Reported measurements

compound	volume of the conventional unit cell (lab-measured) [Å³]
H11S2N3O7 (Pna21, 92 atoms per cell, 302 K, diffraction)	784.8